First-principles data

Q: What does GFN1-xTB (tight binding) give for zinc-blende Si0.5Ge0.5 (No. 216) (biaxially strained by -0.5% in the (001) plane)?
A: The effective mass of electrons is 0.30 mₑ.

Task: estimate the PBE result for CoCsBr3 (No. 194).
Answer: formation energy per atom -0.94 eV atom⁻¹

Q: What does LDA give for RhO2 (rhodium dioxide) (No. 136)?
A: The atomic volume is 10.0 A^3/atom.

Task: estimate the PBE result for Ge substituting for Si in Ta6AlSiC4 (P-6m2) (1 in 4).
Answer: energy of substitution 0.20 eV

Q: What does r2SCAN give for half-Heusler SnPdZr?
A: The maximum eigenvalue of the hole effective-mass tensor is 0.76 mₑ, the m*_DOS,h is 2.58 mₑ, the separation ΔE between the top valence band and the next lower band at the hole band edge is 0.00 eV and the smallest energy separation to the next band among states near the valence band maximum is 0.00 eV.

Task: estimate the PBEsol result for HfPt5Si (P4/mmm).
Answer: formation energy per atom -0.99 eV atom⁻¹

Task: estimate the HSE06 result for AuBiS2 (No. 11).
Answer: calculated Eg 1.65 eV

Task: estimate the r2SCAN result for GaBAs2 (P-4m2) (+1.2% biaxial strain in the (001) plane).
Answer: atomic volume 18.3 A^3/atom

Task: estimate the HSE06 result for Ti2CoCsO6 (No. 71).
Answer: calculated Eg 3.43 eV

Task: estimate the PBE result for IrRb3O4 (No. 31).
Answer: calculated minimum direct band gap 0.39 eV

Q: What does r2SCAN give for YAl (Cmcm)?
A: The solar absorption efficiency of a flat surface is 47 %, the −Re(ε)/Im(ε) at a wavelength of 633 nm is 0.09, the reflectance R at λ = 633 nm is 52 %, the visible light transmittance of a film 10 nm thick is 36 %, the ΔR between polarizations at 633 nm is 4 points and the mean imaginary relative permittivity ε″ due to interband transitions in the 800–2500 nm range is 22.8.

Q: What does r2SCAN give for ZnLu4Sr2O9 (No. 12)?
A: The calculated Eg is 3.74 eV.

Task: estimate the r2SCAN+rVV10 result for NiGeTe (R-3m).
Answer: formation energy per atom -0.18 eV atom⁻¹

Task: estimate the r2SCAN+rVV10 result for BiSiTe3 (R-3).
Answer: formation energy per atom -0.22 eV atom⁻¹

Q: What does r2SCAN give for Al2CuIr (No. 123) (remark: without LO-TO splitting)?
A: The ω_max(Γ) is 403 1/cm.

Task: estimate the r2SCAN result for Ag2SrGe2 (No. 139).
Answer: atomic volume 21.5 A^3/atom
In experiments on it, the volume is 21.49 Å³/atom (diffraction).

Task: estimate the PBEsol result for InF3 (indium(III) fluoride) (No. 167).
Answer: crystallographic density Dx 4.750 g/cm3, nearest-neighbor distance averaged over all atoms 2.084 angstrom and mean In-site bond distance (CN = 6) 2.084 angstrom
As measured, it has a density of 4.39 g/cm³ (hexagonal, 298 K).

Q: What does PBE give for K2Mn2S3 (P21/m)?
A: The largest atomic magnetic moment is 3.46 μB, the saturation magnetization is 0.00 T and the energy gain of the FM state over the most stable alternative spin configuration is -542 meV per magnetic atom.

Q: What does PBEsol give for La2NiGa10 (I4/mmm)?
A: The mean linear thermal expansion coefficient at 300 K (full QHA, PBEsol) is 16.1 ppm/K, the proportion of the expansion from γ > 0 modes offset by γ < 0 modes at 300 K in PBEsol is 0.0 % and the B(0 K)·[αV(300 K)/3]² calculated with PBEsol is 17.8 J/(m³ K²).

Task: estimate the PBEsol result for TiPbS3 (No. 99).
Answer: lowest ω_opt(Γ) (< 0 if imaginary) 29.95 1/cm

Task: estimate the r2SCAN+rVV10 result for BiCa4Br5 (No. 65).
Answer: relative mass loss Δm/m0 for the first Br removal step 52.0 %

Q: What does RPBE give for MoVN2 (No. 44)?
A: The calculated Eg is 0.00 eV.

Q: What does r2SCAN+rVV10 give for an atomically thin sheet of 2H-tungsten telluride (1-layer slab)?
A: The cleaving energy is 0.36 J/m².

Q: What does HSE06 give for TiHf2O6 (No. 14)?
A: The atomic volume is 11.1 A^3/atom.